{"formula": "RuTa2W", "sg": "P4/mmm, No. 123", "xc": "MACE-MPA-0 (machine-learned potential)", "wavenumber of the lowest-lying optical phonon at the Brillouin zone centre (negative if imaginary) [cm-1]": 110.5}
{"formula": "AsB2NaO6", "sg": "I41/a, No. 88", "xc": "r2SCAN", "calculated lowest direct bandgap [eV]": 4.51}
{"formula": "LaPtH5", "sg": "Amm2", "xc": "r2SCAN", "volume per atom [Å³/atom]": 10.7}
{"formula": "TiNbRu2", "sg": "P4/mmm", "xc": "PBEsol", "volume per atom [Å³/atom]": 14.7}
{"formula": "rock-salt LiBr", "sg": "Fm-3m", "xc": "PBEsol", "Poisson's ratio (Voigt–Reuss–Hill average)": 0.230, "longitudinal wave velocity of the polycrystalline aggregate [km s⁻¹]": 3.869, "polycrystalline transverse sound velocity [km s⁻¹]": 2.292, "Debye temperature from elastic wave velocities [K]": 279.5, "experiment": "Poisson's ratio 0.253 (rock salt, 295 K, Hill average of single-crystal elastic constants, ultrasonic pulse), longitudinal speed of sound 3.621 km/s (isotropic speed), transverse speed of sound 2.072 km/s (isotropic speed), Debye temperature 248 K (from elastic constants)"}
{"formula": "BeS2Zn", "sg": "P-4m2, No. 115", "case": "ε_[001] = -1.2%, uniaxial", "xc": "PBE", "volume per atom [Å³/atom]": 17.2}
{"formula": "B2NP", "sg": "P3m1, No. 156", "case": "ε_[1-100] = +2.4%, uniaxial", "xc": "HSE06@PBE", "calculated minimum direct energy gap [eV]": 1.526}
{"formula": "AlCa3N3", "sg": "C2/m, No. 12", "xc": "PBE", "volume per atom [Å³/atom]": 14.8}